When Co4NiIn5 [#123] is calculated with r2SCAN meta-GGA, the resistivity times mean free path along worst axis is 18.3 ×10⁻¹⁶ Ω m².
When Cu6ZnO8 [#225] is calculated with r2SCAN meta-GGA, the absorption of a small sphere in water (400 to 700 nm) is 20 μm²/μm³ and the absorption of a small sphere in water (700 to 1350 nm) is 9.0 μm²/μm³.
We ran a Pourbaix diagram (r2SCAN, with tabulated energies of ions and oxides) on CaY2Be2P4ON10 [Cmm2] (pH: 7) and found that its driving force to decompose in water at pH 7 and 1.23 V is 2.93 eV per atom, its share of its atoms other than O and H that dissolve or leave as gas at pH 7 and 1.23 V is 63 % and its volume of the solids with oxygen that it turns into at pH 7 and 1.23 V, over its own is 1.7.
When non-crystalline SnO2–ZnO (59 mol% SnO2, 41 mol% ZnO) is calculated with r2SCAN+rVV10 (remark: a learned potential made the glass; this method failed its lab check; its conductivities tend to be low), the Allen-Feldman thermal conductivity (100 K) is 0.450 W/(m K), the Allen-Feldman thermal conductivity (150 K) is 0.596 W/(m K), the Allen-Feldman thermal conductivity (200 K) is 0.698 W/(m K), the Allen-Feldman thermal conductivity (250 K) is 0.769 W/(m K), the Allen-Feldman thermal conductivity (400 K) is 0.879 W/(m K) and the Allen-Feldman thermal conductivity (500 K) is 0.912 W/(m K).
We ran Boltzmann equation in r2SCAN+rVV10 on MgHgZn2Te4 [#121] and found that its share of the lattice thermal conductivity that is tunnelling between modes at 300 K by the Boltzmann equation in r2SCAN is 3.57 %, its ratio of the best direction's lattice thermal conductivity to the worst's at 300 K by the Boltzmann equation in r2SCAN is 1.30, its lattice thermal conductivity in its worst direction at 300 K by the Boltzmann equation in r2SCAN is 1.83 W/(m K), its mean width of the phonons, as a share of their frequency, at 300 K by the Boltzmann equation in r2SCAN is 1.95 % and its mean lattice thermal conductivity in r2SCAN with dispersion forces at 300 K is 2.2 W/(m K).
We ran r2SCAN with HSE06 band edges on a vanadium substitutional on magnesium in SrMg3TiN4 [#88] (frac. coords [0.02, 0.41, 0.06], Wyckoff symbol 16f) and found that its emission width at 300 K (electron capture at charge +3) is 0.56 eV.
When In3PO4 [#173] is calculated with r2SCAN meta-GGA, the electronic permittivity is 6.75, the ionic permittivity is 12.8, the refractive index is 2.60, the birefringence is 0.485, the reflectance below the gap is 0.197 and the electronic polarisability is 22.8 Å³ per formula unit.
We ran DD-RSH-CAM on a tantalum substitutional on uranium in K2UO4 [#139] (remark: further charges may be stable) and found that its transition level above valence band (+1/0) is 2.61 eV, its transition level below conduction band (+1/0) is 3.60 eV, its transition level above valence band (0/-1) is 3.31 eV and its transition level below conduction band (0/-1) is 2.90 eV.
We ran r2SCAN+rVV10 on B2 TmSb and found that its wavelength (dip in reflectance) is 630 nm and its reflectance (dip in reflectance) is 25 %.
When YNi2RhGa4 [#166] is calculated with r2SCAN meta-GGA, the unscreened plasma energy of free electrons is 4.26 eV, the least unscreened plasma energy over polarisations is 2.79 eV, the lowest plasmon is 14.64 eV, the plasmonic quality −ε1/ε2 at 633 nm is 0.11, the sunlight absorbed by an opaque piece is 42 % and the daylight through a 10 nm film is 32 %.
We ran r2SCAN meta-GGA on Ba2LaTaO6 [#148] and found that its mean Bader charge (Ba) is 1.58 e, its mean Bader charge (La) is 2.10 e, its mean Bader charge (Ta) is 3.00 e and its mean Bader charge (O) is -1.38 e.
We ran r2SCAN meta-GGA on Sr3Au9Ge2 [#58] and found that its states at the Fermi level per eV per atom of its element (Sr 4d) is 0.40, its states at the Fermi level per eV per atom of its element (Au 5d) is 0.089, its states at the Fermi level per eV per atom of its element (Ge 4s) is 0.072 and its states at the Fermi level per eV per atom of its element (Ge 4p) is 0.62.